strontium copper hafnium selenide (Sr$_{2}$Cu$_{2}$HfSe$_{5}$) (C2/m, monoclinic) by r²SCAN => volume 23 Å³ per atom
ZnAl2O4 spinel (Fd-3m), -1% biaxial strain in the (001) plane by PBEsol => volume 9 Å³ per atom; vs experimental value: unstrained ZnAl2O4 (Fd-3m): volume = 9.44 Å³/atom (diffraction)
WCr$_{5}$ intermetallic (Cmmm, orthorhombic) by PBEsol (remark: doubtful: it relaxed to a cell whose proportions differ from the given one's by over 8%) => volume 12 Å³ per atom
Au2SbSe3 (C2/m) by r2SCAN+rVV10 => volume 25 Å³ per atom